First-principles data

Formula	Symmetry	System	Functional	Remark	Result	measured
ZnTe	P-3m1, No. 164	-	PET-OMAD-S+D3(BJ) (machine-learned potential)	-	lattice thermal conductivity (κxx + κyy + κzz)/3 at room temperature 4.735 W/(m·K); basal-plane (⊥ c) lattice thermal conductivity at room temperature 6.410 W/(m·K); lattice thermal conductivity in the c direction at room temperature 1.385 W/(m·K); Tr(κL)/3 at room temperature with zero isotopic mass variance 4.826 W/(m·K)	ZnTe (F-43m): thermal conductivity = 18 W/(m K) (300 K), thermal conductivity = 0.18 W/(cm K), or 18 W/(m K) (300 K, lattice part)
Nb3VFe4Sb4	P-43m	-	r2SCAN	-	lattice thermal conductivity (κxx + κyy + κzz)/3 at room temperature 19.41 W/(m·K); Tr(κL)/3 at room temperature with zero isotopic mass variance 19.55 W/(m·K)	-
InGaO₃	R3c, No. 161	(0001) biaxial strain, ε = +1.5%	PET-MAD-S 1.6 (machine-learned potential)	-	lattice thermal conductivity (κxx + κyy + κzz)/3 at room temperature 9.109 W/(m·K); basal-plane (⊥ c) lattice thermal conductivity at room temperature 8.895 W/(m·K); lattice thermal conductivity in the c direction at room temperature 9.536 W/(m·K); Tr(κL)/3 at room temperature with zero isotopic mass variance 9.132 W/(m·K)	-
α-PtO₂	P6₃mc, No. 186	(0001) biaxial strain, ε = +2%	PET-OMat-S+D3(BJ) (machine-learned potential)	-	lattice thermal conductivity (κxx + κyy + κzz)/3 at room temperature 211.8 W/(m·K); basal-plane (⊥ c) lattice thermal conductivity at room temperature 315.9 W/(m·K); lattice thermal conductivity in the c direction at room temperature 3.606 W/(m·K); Tr(κL)/3 at room temperature with zero isotopic mass variance 225.8 W/(m·K)	-
Zn₂ZrO₄	Imma, No. 74	-	r2SCAN	doubtful: two programs disagree under PBEsol	lattice thermal conductivity (κxx + κyy + κzz)/3 at room temperature 4.957 W/(m·K); Tr(κL)/3 at room temperature with zero isotopic mass variance 5.003 W/(m·K)	-